Calculated properties

Sc₂CrGa₃ in P6₃/mmc, No. 194 by DFT-r2SCAN => n(Ga 4p) per atom summed over filled states 2.5, mean energy of the filled gallium 4p states measured from the Fermi level -3.23 eV
Ba4Nb2O9 in P63/m, La on Ba's site, site 2b at 0 0 0 by r2SCAN with HSE06 band edges => zero-phonon energy for hole capture at a centre of charge -3 4.22 eV, relaxation energy for hole capture in charge state -3 0.52 eV, ⟨ħω⟩ (h⁺ capture, initial q = -3) 50 meV, luminescence peak if a centre of charge -3 captures a hole radiatively 3.70 eV
Na3Sr3AsSb2 in P-62m, at 3 GPa by DFT-HSE06 => lowest optical phonon frequency at Γ (imaginary shown as negative) 92.68 cm⁻¹
SnGe₃Te₄ in R3m, No. 160 by r2SCAN+rVV10 => E_hull 38 meV per atom, cohesive energy 3.29 eV atom⁻¹, ρ_calc 6.10 g cm⁻³, formation energy with SOC -0.076 eV atom⁻¹
Ca₂SnI₆ in P3̄1m, No. 162 by r2SCAN+rVV10 => upper limit of the phonon spectrum 208 cm⁻¹, highest zone-centre LO frequency 206 cm⁻¹, centroid of the phonon DOS 92 cm⁻¹, Debye temperature Θ_D based on the mean phonon frequency ⟨ω⟩ 177 K, largest gap in the vibrational density of states (VDOS) 41 cm⁻¹, zero-point energy 17.2 meV per atom
Na₂SrAg₂Sb₂ in R3̄m, No. 166 by r2SCAN+rVV10 => Sb NQCC (absolute value) 116 MHz, Sb NQR frequency ν_NQR (highest line) 34.8 MHz
W₂NiIr in Pmmm, No. 47 by DFT-r2SCAN => volume 14.1 Å3/atom
YSnBr₅ in P2₁/m, No. 11 by r2SCAN+rVV10 => E_hull 38 meV per atom, cohesive energy 3.71 eV atom⁻¹, ρ_calc 4.62 g cm⁻³, formation energy with SOC -1.528 eV atom⁻¹
Al₂Ge₂Te₅(0001) surface in P3̄m1, No. 164 by r2SCAN+D4 => surface IP 4.27 eV
Fe₄Ga(1 0 1) surface in I4/m, No. 87, terminated by half a layer of Fe over Fe, Fe and Ga by DFT-r2SCAN => E_vac − E_F 3.91 eV
Li₂SrPuCl₈ in P2/m, No. 10 by r2SCAN+rVV10 => E_hull 72 meV per atom, cohesive energy 3.88 eV atom⁻¹, ρ_calc 3.31 g cm⁻³, formation energy with SOC -2.273 eV atom⁻¹
In₃Sn₁₀Bi₃(213̄1) surface in P6̄2m, No. 189 by r2SCAN+rVV10 (remark: perhaps lowered by a distortion) => surface energy 0.43 J/m²
Bi2Te3 in I41md by DFT-PBEsol => volume 36.0 Å3/atom; vs experiment: Bi2Te3 (R-3m): volume 33.87 Å³/atom (diffraction)
InP₁₋ₓAsₓ (x = 0.244) in F4̄3m, No. 216, random solid solution by DFT-HSE06 => calculated energy gap 1.16 eV
Ga₂AlN₂P in P3m1, No. 156, at 5 GPa by rMS-RPBEl => electronic density of states near the Fermi level (within about 0.2 eV) 0.081 states/eV per atom
Cr2Co in I4/mmm, (001) surface, 11.1 Å film by DFT-HSE06 => electronic density of states near the Fermi level (within about 0.2 eV) 0.463 states/eV per atom
MgCdZn₂O₄ in P4̄2m, No. 111 by DFT-PBEsol (remark: doubtful) => static ε_r 9.7
Ba₆Cu₂Al in Immm, No. 71 by DFT-r2SCAN => enthalpy of formation -0.02 eV atom⁻¹
Sc₂Ag₃Ga₂ in Cmmm, No. 65 by DFT-r2SCAN => DOS at E_F 0.52 per eV per atom
GaN in R3m, No. 160, -0.8% biaxial strain in the (0001) plane by GFN1-xTB (tight binding) => volume 12.8 Å3/atom; vs experiment: unstrained GaN (P63mc): volume 11.52 Å³/atom (diffraction)
La₂Ge₂Si in C2/m, No. 12 by DFT-r2SCAN => stiffness coefficient c46 8.8 GPa
LiMgGa₂Br₅ in Cmc2₁, No. 36 by r2SCAN+SOC => valence-band spin splitting Δ_v 20 meV, valence-band linear Rashba/Dresselhaus spin-splitting coefficient 0.24 eV Å, conduction-electron spin splitting 20 meV
lambda-Ta2O5 in Pbam, (110) surface by DFT-r2SCAN => r2SCAN E_ads(H₂, molecular) -0.16 eV
La₃FeAl₃Ge₂ in P6̄2m, No. 189 by DFT-r2SCAN => Ge NQCC (absolute value) 56.3 MHz, Ge NQR frequency ν_NQR (highest line) 9.38 MHz
Bi₃InMo₂O₁₂ in C2/c, No. 15, N at the O position, site 8f at 0.09 0.48 0.09 by DD-RSH-CAM => (+3/+2) defect level above the top of the valence band 1.39 eV, (+3/+2) defect level below the bottom of the conduction band 3.32 eV
Sc₄Hf₂Al₃N₃ in C2/c, No. 15 by DFT-r2SCAN => DOS at the Fermi level (SOC included) 0.35 per eV per atom, cohesive energy including spin-orbit coupling 5.67 eV atom⁻¹
Mg₃HgS₄ in P4̄3m, No. 215, n-type carriers by HSE06+SOC => (S²σ/τ)_max at T = 300 K 2.0 ×10¹⁰ W/(m K² s), (S²σ/τ)_max at T = 600 K 5.4 ×10¹⁰ W/(m K² s), (S²σ/τ)_max at T = 900 K 9.7 ×10¹⁰ W/(m K² s)
Ru in P63/mmc by DFT-r2SCAN => electrical resistivity along the a axis at 300 K 14 micro-ohm cm, ρ (I ∥ c) at 300 K 16 micro-ohm cm; vs experiment: Ru (hcp, P63/mmc): resistivity 7.62 μΩ cm (in the basal plane, 300 K); Ru (hexagonal, P63/mmc): resistivity 5.7 μΩ cm (single crystal, along c, 298 K)
CaAgF₃ in Cmmm, No. 65 by DFT-r2SCAN => m_h* (∥ a) 5.1 m_e, effective mass of holes in the b direction 5.8 m_e, m*_h,∥c 48 m_e
NaF(100) on a CaBr₂(100) substrate, coincidence cell 3 by r2SCAN+rVV10 => work of interfacial separation 0.108 J/m², shortest nearest-neighbor distance across the interface 3.27 Å, interfacial dipole -0.757 eV
ScNb₃Fe₈ in R3m, No. 160 by DFT-r2SCAN => on-site magnetic moment m_Sc -0.49 μ_B
CuRhF6 in R-3, Rh 3d5/2 core level by DFT-HSE06 => binding energy relative to the valence band maximum 306.55 eV